Computed values

PdSeO3 [P21/m]
functional: r2SCAN+rVV10
cell volume per atom: 15 Å³/atom
experiment: volume = 15.14 Å³/atom (193 K, diffraction)